With r²SCAN, we obtain for cubic O2Os (Pa-3, #205) a density of states at the Fermi level of 0.43 per eV per atom.
With r²SCAN, we obtain for La2HfN2Se2 (I4/mmm) an electric field gradient V_zz at La of 2.58 ×10²¹ V/m², a quadrupole asymmetry parameter for lanthanum of 0.00, an absolute value of eQV_zz/h at the lanthanum nucleus of 12.9 MHz, a highest-frequency La NQR line of 2.76 MHz, an electric field gradient V_zz at Hf of 64.3 ×10²¹ V/m² and a quadrupole asymmetry parameter for hafnium of 0.00.
With r²SCAN, we obtain for Tl4Sb2O5 (Cm) an in-plane electron effective mass of 0.62 m_0, an electron DOS mass m_de of 0.81 m_0, a conduction-band effective DOS at 300 K of 1.8e+19 cm^-3, a CB1–CB2 separation of 0.00 eV, a m_h* of 2.2 m_0 and an effective hole mass in the layer plane of 3.9 m_0.
Calculations on hexagonal B2Fe (P63/mmc, #194) with r²SCAN yield a CIELAB lightness L* of 75, a color coordinate a* of -1, a yellowness (b*) of -1 and a metric chroma C*_ab of 2.
With r²SCAN, we obtain for scheelite-type AsLaO4 an average Bader volume of La of 17.7 Å3, an average Bader volume of As of 7.1 Å3 and an average Bader volume of O of 13.8 Å3.
With HSE, we obtain for RhMoO4 (I41md) a highest Mo on-site moment magnitude within atom-centered spheres of 0.58 μ_B.
With PET-OMAD-S (machine-learned potential), we obtain for orthorhombic BeCd2S2Se (Imm2, #44) an isotropic shear modulus μ (Hill approximation) of 23.86 GPa, a VRH Young's modulus of 63.79 GPa, a ν_H of 0.337, a v_L (polycrystal) of 4.500 km s⁻¹, an aggregate shear-wave velocity V_S of 2.232 km s⁻¹ and an elastic-constant Debye temperature T_D of 267.1 K.
With r²SCAN, we obtain for monoclinic Ca2O9SrTe3 (P21, #4) a total (electronic + ionic) dielectric constant of 9.0.
With r²SCAN, we obtain for Ba2InO3F (P4/nmm) a theoretical min. direct gap of 3.506 eV.
With r2SCAN with HSE06 band edges, we obtain for N incorporated on the O sublattice (N_{O}) in calcite-type BO3Sc (remark: further charges may be stable) an emission linewidth at 300 K for electron capture by the 0 charge state of 0.79 eV.
Calculations on tetragonal AuCoTa (I4mm, #107) with r²SCAN yield a N(E_F) with SOC of 0.19 per eV per atom.
With r²SCAN, we obtain for tetragonal Pd4RhV5 (P4/mmm, #123) a density of states at the Fermi level of 0.80 per eV per atom.
Calculations on orthorhombic Ba2O7Sb2 (Imma, #74) (at 600 K) with r²SCAN yield a phonon thermal conductivity in the a direction inside one 100 nm grain of 1.6 W/(m·K), an intragranular κ_lat along the b axis (grain size 100 nm) of 1.7 W/(m·K) and a κ_L ∥ c (within one 100 nm grain) of 1.4 W/(m·K).
Calculations on a CdP2(100)/TaON(100) heterostructure with r2SCAN+rVV10 with HSE06 band edges yield a valence band discontinuity ΔE_v (positive if higher in CdP2) of 2.55 eV and a conduction band discontinuity ΔE_c (positive if higher in CdP2) of 1.59 eV.
Calculations on orthorhombic O5PRbV (P212121, #19) (at 600 K) with r2SCAN+U yield a lattice thermal conductivity κ_L of 0.83 W/(m·K), a lattice thermal conductivity κ_pure of isotopically pure material of 0.83 W/(m·K), a polycrystalline lattice thermal conductivity (100 nm grain size) of 0.80 W/(m·K), a lattice thermal diffusivity of 0.36 mm²/s and an isochoric heat capacity Cv of 2.31 MJ/(m³ K).
In the lab, ZrCl2 (R3m) shows a = 3.38 Å (3-layer polytype). Calculations on 3R-ZrCl2 (R3m) with optB86b-vdW yield a lattice parameter along the a axis of 3.380 Å and a unit-cell parameter c of 19.382 Å.
Calculations on tetragonal IrRu2Ti3 (I4/mmm, #139) (I4/mmm order with 67% unlike pairs) with rSCAN (remark: doubtful: it includes the strain energy of another functional's geometry) yield an enthalpy of formation of -0.87 eV/atom.
With HSE, we obtain for Mo incorporated on the Ga site (Mo_{Ga}) in Ga40O60 glass (remark: this method failed its lab check; a learned potential made the glass) a site-to-site standard deviation of the ε(+3/+2) transition level relative to the valence band maximum of 0.40 eV, a site-to-site standard deviation of the ε(+2/+1) transition level relative to the valence band maximum of 0.40 eV and a site-to-site standard deviation of the ε(+1/0) transition level relative to the valence band maximum of 0.11 eV.
Calculations on tetragonal Pd4ZnZr5 (P4/mmm, #123) with r²SCAN yield an enthalpy of formation of -0.53 eV/atom.
Calculations on a random mixed crystal of Ag0.5Cu0.5AlO2 (R-3m, #166) with HSE yield a theoretical SOC-corrected band gap of 3.01 eV, a theoretical min. direct E_g (sampled k-points) of 4.02 eV and a theoretical E_g bowing factor of 0.65 eV.
Calculations on rhombohedral B3Ba3GaO9 (R-3, #148) with r²SCAN yield a 5p-projected electron count per Ba site in the occupied bands of 5.9, a DOS-weighted average of E − E_VBM over occupied Ba 5p states of -10.50 eV, a 4s-projected electron count per Ga site in the occupied bands of 0.5, a DOS-weighted average of E − E_VBM over occupied Ga 4s states of -6.48 eV, a 4p-projected electron count per Ga site in the occupied bands of 0.8 and a DOS-weighted average of E − E_VBM over occupied Ga 4p states of -4.57 eV.
With r2SCAN+rVV10, we obtain for C14H14BrNO3 (P-1) an electric field gradient V_zz at N of -6.57 ×10²¹ V/m², a quadrupole asymmetry parameter for nitrogen of 0.42, an absolute value of eQV_zz/h at the nitrogen nucleus of 3.25 MHz, a highest-frequency N NQR line of 2.77 MHz, an electric field gradient V_zz at Br of 67.9 ×10²¹ V/m² and a quadrupole asymmetry parameter for bromine of 0.08.
With HSE, we obtain for tetragonal Au2NiZn (P4mm, #99) a theoretical E_g of 0.00 eV.
Calculations on monoclinic CrF7Sn (P21/c, #14) with r2SCAN+U+rVV10 yield a cell volume per atom of 13.3 Å^3/atom.
Calculations on rhombohedral Cl8KUZn2 (R-3, #148) with r2SCAN+U yield an electron effective mass in the ab plane of 1.7 m_0 and an effective electron mass in the c direction of 13 m_0.
With GGA-PBEsol, we obtain for orthorhombic Al2As4BGa (Pmm2, #25) an enthalpy of formation of -0.19 eV/atom.
Calculations on tetragonal Ag5Cl8Ga (I-4, #82) with r2SCAN+rVV10 yield an electron effective mass in the ab plane of 0.53 m_0 and an effective electron mass in the c direction of 0.44 m_0.
With r²SCAN, we obtain for monoclinic IPr3S8Si2 (C2/c, #15) an elastic stiffness C11 of 83.5 GPa, an elastic stiffness C12 of 37.0 GPa, an elastic stiffness C13 of 30.3 GPa, an elastic stiffness C22 of 78.7 GPa, an elastic stiffness C23 of 44.4 GPa and an elastic stiffness C33 of 94.6 GPa.
Calculations on vanadium incorporated on the Ti sublattice in orthorhombic K2O3Ti (Cmcm, #63) (1 in 6) with HSE yield a theoretical widest DOS gap near the Fermi level E_F of 3.630 eV, a theoretical electronic gap between occupied and empty levels of 3.630 eV, a total magnetic moment per cell of 1 μ_B and a maximum spin magnetic moment on a single atom of 0.777 μ_B.
With r2SCAN+rVV10 with HSE06 band edges, we obtain for C incorporated on the P sublattice (C_{P}) in triclinic AgP15 (P-1, #2) (site 2i at 0.12 0.65 0.64, in the growth that favours it most) a formation energy (charge +1, Fermi level at VBM) of 2.73 eV, a formation energy (charge 0, Fermi level at VBM) of 2.25 eV and a formation energy (charge -1, Fermi level at VBM) of 2.86 eV.
Calculations on monoclinic BiK3Ni2O6 (C2/m, #12) with r2SCAN+U yield a mean combined spin moment of each Ni atom and the polarization it induces of 2 μ_B.
With optB88-vdW, we obtain for trigonal As2Ca2Sr (P-3m1, #164) (+1.2% biaxial strain in the (0001) plane) a theoretical min. direct gap of 1.639 eV.